First-principles data

RuSe2 [Pa-3], at 1.5 GPa by PBEsol (remark: without LO-TO splitting) => top zone-centre optical mode 288 cm^-1
ThCr2Si2-type BaCu₂S₂, +1.5% (001) biaxial strain by PBEsol (remark: without LO-TO splitting) => top zone-centre optical mode 295 cm^-1
Al₂NP [R3m, No. 160] by PBE (remark: without LO-TO splitting) => top zone-centre optical mode 628 cm^-1
α-Li₂O by LDA (remark: without LO-TO splitting) => top zone-centre optical mode 562 cm^-1; vs lab value: highest zone-centre phonon = 520 cm⁻¹ (antifluorite, powder, Raman spectroscopy)